DFT results

Sr-Ag-Au compound SrAg3Au2 (P4/nmm) | r2SCAN+rVV10 | volume: 23 Å³ per atom
Y2BiFeO7 (Imma) | r2SCAN+U | volume: 13 Å³ per atom
triuranium silicide (Pm-3m) | DFT-r2SCAN | volume: 19 Å³ per atom; vs expt.: volume 20.52 Å³/atom (diffraction)
Al-Cu compound AlCu (P6/mmm), uniaxial strain ∥ [1-100]: +2.4% | AM05 | volume: 15 Å³ per atom; vs expt.: unstrained AlCu (C2/m): volume 14.03 Å³/atom (diffraction)
cubic CsSnCl3 (Pm-3m) | DFT-r2SCAN | volume: 35 Å³ per atom; vs expt.: volume 33.35 Å³/atom (diffraction)
ordered Mg0.5Zn0.5As (P2_1/c) | r2SCAN+rVV10 | volume: 21 Å³ per atom
Al4InN4As (R3m) | MS2 | volume: 13 Å³ per atom
SrRuPb2O6 (strontium ruthenium lead oxide) (R-3) | BLYP | volume: 16 Å³ per atom
Na-Ba-Sn compound NaBaSn2 (Pnma) | r2SCAN+rVV10 | volume: 34 Å³ per atom
Mg-Au-In compound Mg2Au2In (P4/mbm) | DFT-r2SCAN | volume: 19 Å³ per atom
silicon monotelluride (Imma) | DFT (LDA) | volume: 30 Å³ per atom
CoHfS3 (R-3) | r2SCAN+rVV10 | volume: 19 Å³ per atom
CsScSe2O6 (Pnma) | PBE+D3 | volume: 17 Å³ per atom; vs expt.: volume 17.12 Å³/atom (298 K, diffraction)
stannite Cu2CdGeSe4 (I-42m), -1.5% biaxial strain in the (100) plane | SOGGA | volume: 22 Å³ per atom
AcAsS (Pnma) | DFT-r2SCAN | volume: 27 Å³ per atom
lutetium orthotantalate (Cmc2_1) | DFT-PBEsol | volume: 13 Å³ per atom; vs expt.: LuTaO4 (P2/c): volume 11.92 Å³/atom (diffraction)
CaBi2O4 (C2/c) | DFT-r2SCAN | volume: 18 Å³ per atom
calcium silicofluoride (Fm-3m) | r2SCAN+D4 | volume: 15 Å³ per atom
L21 GaNi2Ta | DFT (LDA) | volume: 13 Å³ per atom; vs expt.: volume 13.05 Å³/atom (diffraction)
ordered Cd0.75Zn0.25F2 (Pm-3m) | DFT-r2SCAN | volume: 12 Å³ per atom
La4Ge2SSe (Cmmm), 2 GPa | DFT-HSE06 | volume: 28 Å³ per atom
GaAl2As3 (gallium aluminum arsenide) (P3m1) | PET-OMat-S (machine-learned potential) | volume: 24 Å³ per atom
Al3GaN3Sb (P3m1) | r2SCAN+rVV10 | volume: 14 Å³ per atom
PbSnGeTe3 (Cc) | DFT-r2SCAN | volume: 33 Å³ per atom
Sc-Co-Au compound Sc5Co4Au (P4/mmm) | DFT-r2SCAN | volume: 16 Å³ per atom
SnSi2 (tin silicide) (I-4m2), (001) biaxial strain, ε = -1% | DFT (LDA) | volume: 24 Å³ per atom
Zn2Hg4S3Te3 (P3m1) | DFT-PBEsol (remark: doubtful) | volume: 28 Å³ per atom
YSc2PuO8 (Cmmm) | DFT-r2SCAN | volume: 13 Å³ per atom
lithium indium ditelluride (P-3m1), uniaxial strain ∥ [11-20]: +1.5% | SOGGA11-X | volume: 28 Å³ per atom
cobalt monoboride (Pnma), (010) biaxial strain, ε = -1.5% | HSEsol | volume: 7 Å³ per atom; vs expt.: unstrained CoB (Pnma): volume 7.86 Å³/atom (diffraction)
PtPdTe4 (platinum palladium telluride) (C2/m) | DFT-PBEsol | volume: 24 Å³ per atom
Li2Ga (Cmcm), -2% uniaxial strain along [010] | PET-MAD-S 1.6 (machine-learned potential) | volume: 15 Å³ per atom; vs expt.: unstrained Li2Ga (Cmcm): volume 15.83 Å³/atom (diffraction)